compound  symmetry  theory  result  experiment
30% GaAs-alloyed GaP:Be (N_Be = 10^18.2 cm⁻³, T_growth = 750 °C, anion share = 0.4)  -  VASP (PBEsol)  log10 of the holes per cm³ 18.11; acceptor level 0.0335 eV; supersaturation -0.836 eV  -
Te6O11Cl2  Cmcm  r²SCAN+rVV10  density 5.52 g/cm³; energy above competing phases -27 meV/atom; cohesive energy 3.68 eV/atom  density = 5.52 g/cm³ (X-ray density)
brookite titanium dioxide  -  PBEsol  lattice constant a 5.120 Å; lattice constant b 9.173 Å; lattice constant c 5.444 Å; density 4.150 g/cm³; mean distance to the nearest neighbour 1.876 Å; shortest distance between two atoms 1.858 Å  a = 5.138 Å (single crystal, 298 K, single-crystal X-ray diffraction, on the paper's own axes), density = 4 g/cm³ (brookite)
LuMgSn  I4/mmm  r2SCAN  density 7.23 g/cm³; energy above competing phases -60 meV/atom; cohesive energy 3.66 eV/atom; states at Fermi level 0.29 per eV per atom  -